We ran r2SCAN+rVV10 with HSE06 band edges on a selenium monovacancy (V_Se) in MgSe₂Zn [R3m] (site 3a: 0 0 0.13) (remark: further charges may be stable) and found that its 0–0 transition energy for hole capture starting from charge state 0 is 1.44 eV, its relaxation energy for hole capture in charge state 0 is 1.29 eV, its mean phonon energy E_ph for capture of a hole by the 0 charge state is 12 meV, its Huang–Rhys factor (lower bound) for hole capture in the 0 charge state is 103.6 and its classical hole capture barrier from the configuration coordinate diagram (initial charge 0) is 0.00 eV. We ran DFT (r2SCAN) on MnMoTiV [F4̄3m] and found that its plasma frequency ω_p is 5.34 eV, its rms band velocity at the Fermi level is 4.07 ×10⁵ m/s, its product of resistivity and mean free path is 7.56 ×10⁻¹⁶ Ω m² and its degree of transport spin polarisation is -26 %. We ran hybrid DFT (HSE06) on B on Si's site next to a vacancy of Si in zinc-blende SiGe [F-43m] (an ordered alloy) (remark: B_Si–v_Si(+1) can rearrange into a lower defect; B_Si–v_Si can rearrange into a lower defect; shallow levels aren't counted) and found that its q_max (most positive stable charge) is 1 e. Experimentally, CuNd2O4 (I4/mmm) has a = 3.943, c = 12.155 Å (X-ray powder diffraction). We ran vdW-DF3-opt2 on T′-phase CuNd₂O₄ and found that its a-axis length is 3.949 Å and its unit cell dimension c is 12.217 Å. When Ba₃S₂Se [Immm] is calculated with r2SCAN+rVV10, the E_hull is 6 meV per atom, the crystal binding energy relative to isolated atoms is 5.01 eV atom⁻¹ and the ρ_calc is 4.55 g/cc. We ran HSEsol on the (10-10) surface of TiNb2Ru3 [P-3m1] (11.4 Å film) and found that its WF is 3.90 eV. When MgGeIn2Ga2O8 [Cm] is calculated with RPA@r2SCAN, the formation energy from the elements is -1.89 eV atom⁻¹. When B₃HfW₂ [Pnma] is calculated with DFT (r2SCAN), the calculated energy gap is 0.00 eV. We ran r2SCAN+rVV10 on the (0001) surface plane of Bi₂Pb₃Se₄Te₂ [R3̄m] and found that its surface energy is 0.15 J/m². When FSmTe [P4/nmm] is calculated with PBEsol+SOC, the N(E) within ~0.2 eV of E_F is 2.768 states/eV per atom, the largest atomic spin magnetic moment is 5.264 μB and the maximum absolute m_orb over all atomic sites is 2.039 μB. When BiK₃Se₄ [Cmmm] is calculated with DFT (PBEsol) (remark: without LO-TO splitting), the highest optical phonon frequency at Γ is 184 cm⁻¹. When O₄SeZn [Cmcm] is calculated with DFT (r2SCAN), the effective longitudinal optical phonon frequency is 48 meV. When Fe₂Pd₅Pt [Pbam] is calculated with DFT (r2SCAN), the g(E_F) is 0.51 per eV per atom. When magnesium on the terbium site (Mg_Tb) in O₅S₂Tb₂Ti₂ [I4/mmm] is calculated with r2SCAN with HSE06 band edges (remark: further charges may be stable; 4f levels left out), the transition level ε(0/-) measured down from the CBM is 1.69 eV. When the (101̄1) surface plane of α-B₆O is calculated with RPBE, the RPBE ΔE_ads(*N) is 0.26 eV. We ran DFT (r2SCAN) on Ir5B4 [P63/mmc] and found that its root-mean-square displacement of Ir along one axis at 0 K is 0.027 Å and its root-mean-square displacement of B along one axis at 0 K is 0.065 Å. When FeGeLa₂O₆ [P1̄] is calculated with hybrid DFT (HSE06), the high-frequency dielectric constant is 4.46, the refraction index is 2.11, the double refraction is 0.051, the sub-gap reflectivity R is 0.128 and the electronic polarizability volume is 15.5 Å³ per formula unit. When holes in TiRhBi [F-43m] is calculated with r2SCAN+SOC (remark: The undoped crystal's own electrons and holes change the coefficient by 10 μV/K or more up to 10¹⁹ per cm³ at 900 K, and the second set's often at heavier doping and lower temperature too. Those values hang on the gap, and on giving electrons and holes the same relaxation time), the thermopower S with 1e+18 carriers/cm³ at 900 K is 305 uV/K, the thermopower S with 1e+19 carriers/cm³ at 900 K is 497 uV/K, the thermopower S with 1e+20 carriers/cm³ at 900 K is 366 uV/K and the thermopower S with 1e+21 carriers/cm³ at 900 K is 191 uV/K. We ran hybrid DFT (HSE06) on Ca₂O₁₆Zr₇ [R3̄] and found that its calculated minimum direct band gap is 5.62 eV. When F₁₅TiZr₃ [C2/c] is calculated with r2SCAN+U, the average Bader charge of Zr is 2.95 e, the average Bader charge of Ti is 2.26 e and the average Bader charge of F is -0.74 e. We ran r2SCAN+rVV10 on CaLa₃Se₄ [Cmmm] and found that its cell volume per atom is 27.6 A^3/atom. When an oxygen monovacancy (V_O) in B₆Ba₇O₁₈Zr [R3̄] (at (0.04, 0.87, 0.17), Wyckoff 18f) is calculated with r2SCAN with HSE06 band edges, the transition level ε(2+/+) measured from the VBM is 2.84 eV, the transition level ε(2+/+) measured down from the CBM is 2.90 eV, the transition level ε(+/0) measured from the VBM is 3.45 eV, the transition level ε(+/0) measured down from the CBM is 2.29 eV, the transition level ε(0/-) measured from the VBM is 5.22 eV and the transition level ε(0/-) measured down from the CBM is 0.52 eV. When Ca₄P₂Te [Fd3̄m] is calculated with r2SCAN+rVV10, the average phonon frequency of the Ca atoms is 174 cm⁻¹, the average phonon frequency of the P atoms is 226 cm⁻¹ and the average phonon frequency of the Te atoms is 80 cm⁻¹. When Pt₆SnTl [P4/mmm] is calculated with DFT (r2SCAN), the real part of the dielectric constant at a wavelength of 633 nm is 1.8 and the absorptive part ε_2 of the complex permittivity for 633 nm light is 43.